First-principles data

MS2 run on hedenbergite (FeCaSi2O6) finished: local spin moment on Fe = 0.00 Bohr magnetons
r2SCAN+rVV10 run on orthorhombic LuFeO3 (Pnma) finished: local spin moment on Fe = 3.79 Bohr magnetons; vs experimental value: LuFeO3 (P63cm): ordered moment 2.84 μB (for Fe, at 6 K, by neutron diffraction, on a bulk sol-gel sample)
r2SCAN with its own U and V run on triphylite (LFP), r2SCAN+U relaxed structure finished: local spin moment on Fe = 3.49 Bohr magnetons; vs experimental value: ordered moment 3.8 μB (olivine, for Fe, neutron diffraction)
BLYP run on θ-Fe4Al13 (C2/m) finished: local spin moment on Fe = 0.00 Bohr magnetons